First-principles data

| crystal | space group | case | method | remark | result | observed |
|---|---|---|---|---|---|---|
| Cu5FeO8 | P-1 | - | a test of r2SCAN+U's magnetic order (no splitting calculated) | not an altermagnet | mean AM spin splitting at the HSE06 level 0.000 eV | - |
| cubic rubidium perchlorate | F-43m | - | DFT (r2SCAN) | - | ΔE_hull 53 meV atom⁻¹; crystal binding energy relative to isolated atoms 2.94 eV/atom; volumetric mass density 2.78 g/cm^3 | RbClO4 (Pnma): density = 3.01 g/cm³ |
| IrNi5 | P-62m | - | HSE03 | - | net spin moment 0.8 Bohr magnetons per atom | - |
| RbFe2Cl6 | C2 | - | r2SCAN+U+rVV10 | - | VB1–VB2 splitting in the spin channel of the VBM 0.00 eV | - |
| LaHf2N4 | Pnma | - | DFT (r2SCAN) | the magnetic order is undecided | largest site-resolved magnetic moment 0.20 μ_B; magnetization 0.07 T; absolute spin polarisation at the Fermi level 28 %; energy of the lowest non-ferromagnetic order relative to the ferromagnetic state 3 meV per magnetic atom | - |
| Nb10Sn3Ge3 | Fmm2 | - | DFT (r2SCAN) | - | shear modulus 91 GPa; elastic modulus 232 GPa | - |
| NbNiAs | Pnma | - | DFT (r2SCAN) | - | cell volume per atom 14 Å³ per atom | - |
| C2/m In2Si2O7(110) on Fd-3m Si(100), fit 2 | - | - | r2SCAN+rVV10 with HSE06 band edges | - | E_v(film) - E_v(substrate) -3.96 eV; E_c(film) - E_c(substrate) -0.296 eV | - |
| ScPd4Sb | C2/m | - | DFT (r2SCAN) | - | bulk modulus K 148 GPa | - |
| InGa2Al2As5 | I-4m2 | - | PET-OMAD-S (machine-learned potential) | without LO-TO splitting | top zone-centre optical mode 369 cm-1 | - |
| scandium(II) chloride (0001) | P63/mmc | - | r2SCAN+D4 | - | valence band maximum below the vacuum level 4.3 eV | - |
| CdInN | P4/nmm | - | r2SCAN+rVV10 | - | near-Fermi-level density of states (DOS, window half-width ≈ 0.2 eV) 0.129 states/eV per atom | - |
| Hf3Si2 on Si(001), with segregated Te | - | - | r2SCAN with HSE06 band edges | this method failed its lab check | n-type SBH 0.25 eV; p-type SBH 0.87 eV | - |
| BaAgAuGa2 | Imm2 | - | DFT (r2SCAN) | - | unscreened Drude plasma energy 4.40 eV; minimum unscreened plasma energy over polarizations 4.19 eV; lowest plasmon excitation energy 10.94 eV; −ε′/ε″ (633 nm) 0.56; solar energy absorption of an opaque layer 38 %; daylight transmittance of a 10 nm film 27 % | - |
| LaHBrI | P63mc | - | rVV10 | - | lowest zone-center optical phonon frequency (negative if imaginary) 19.27 cm-1 | - |
| sodium triborate | P21/c | - | r2SCANh | - | cell volume per atom 11 Å³ per atom | volume = 11.12 Å³/atom (diffraction) |
| Mg6IrIn2 | P-62m | - | DFT (r2SCAN) | - | absorption cross section per particle volume (C_abs/V) for a small sphere immersed in water, 400 to 700 nm 13 μm²/μm³; absorption cross section per particle volume (C_abs/V) for a small sphere immersed in water, 700 to 1350 nm 3.5 μm²/μm³ | - |
| CsAuPuSe3 | Cmcm | - | r2SCAN+rVV10 | - | average QTAIM charge of Cs 0.80 e; average QTAIM charge of Au -0.14 e; average QTAIM charge of Pu 1.79 e; average QTAIM charge of Se -0.82 e | - |
| Rb4Cu3Cl10 | I4/mmm | - | r2SCAN+rVV10 | - | stiffness matrix element C11 56.4 GPa; stiffness matrix element C12 20.5 GPa; stiffness matrix element C13 26.8 GPa; stiffness matrix element C33 61.3 GPa; stiffness matrix element C44 8.5 GPa; stiffness matrix element C66 22.7 GPa | - |
| Mg6Ag5Zn | P2/m | - | DFT (r2SCAN) | - | absorptive part of the interband relative permittivity at 3 eV 3.5; absorptive part of the interband relative permittivity at 5 eV 2.1 | - |
| Sr7MgTi12O32 | Cm | - | HSEsol | - | net spin moment 0.0 Bohr magnetons per atom | - |
| Sr23Hf4OsO32 | Cmmm | (001) surface | DFT (r2SCAN) | - | surface energy γ 0.7 J m⁻² | - |
| Au2Se | P4/nmm | - | r2SCAN+rVV10 | may be too low, without LO-TO splitting | maximum phonon wavenumber 234 cm-1 | - |
| TiNiGe | Pnma | +1.5% isotropic strain within the (001) plane | DFT (r2SCAN) | - | strain-induced change in total energy 5.454 meV atom⁻¹; average of the two in-plane principal stresses (tension taken as positive) 4.156 GPa | - |
| LuScO2 | R-3m | - | DFT (r2SCAN) | - | Lu-5d N(E_F) per eV per Lu atom 0.083; Lu-4f N(E_F) per eV per Lu atom 0.001; Sc-3d N(E_F) per eV per Sc atom 0.52; O-2p N(E_F) per eV per O atom 0.014 | - |
| Ta2Pd3Se8 | Pbam | Pd vacancy, site 2a at 0 0 0 | r2SCAN with HSE06 band edges | - | zero-phonon transition energy for electron capture by the q = +1 defect 0.68 eV; relaxation energy E_rel (electron capture, initial charge +1) 0.31 eV; average phonon energy ⟨ħω⟩ for electron trapping at a defect of charge +1 17 meV; lower-bound estimate of the Huang–Rhys parameter S for electron trapping in charge state +1 17.7; classical electron capture barrier for charge state +1 0.11 eV; peak photon energy emitted if electron capture by the +1 charge state is radiative 0.37 eV | - |
| Ti3W(PO4)6 | R3 | Cl substituting for O, Wyck. 9b, frac. coords. 0.18 0.72 0.83 | r2SCAN with HSE06 band edges | further charges may be stable | number of unpaired electrons in the +1 charge state 0.00; number of unpaired electrons in the 0 charge state 1 | - |
| Ni5GaP | P4/mmm | +0.8% isotropic strain within the (100) plane | DFT (LDA) | - | near-Fermi-level density of states (DOS, window half-width ≈ 0.2 eV) 0.174 states/eV per atom; strain-induced change in total energy 1.439 meV atom⁻¹; average of the two in-plane principal stresses (tension taken as positive) 2.584 GPa | - |
| MgCd3Se3Te | Amm2 | - | r2SCAN-L | - | theoretical band gap 1.0 eV | - |
| Al2V2O7 | C2/c | - | r2SCAN+U | without LO-TO splitting | top zone-centre optical mode 934 cm-1 | - |
| In3B2P4Sb | R3m | - | hybrid DFT (HSE06) | - | cell volume per atom 20 Å³ per atom | - |
| Ga2AlTe3 | C2/m | - | r2SCAN+rVV10 | - | ΔE_hull 0.0 meV atom⁻¹; crystal binding energy relative to isolated atoms 3.32 eV/atom; volumetric mass density 4.92 g/cm^3; formation energy E_f calculated with spin–orbit coupling (SOC) -0.424 eV/atom | - |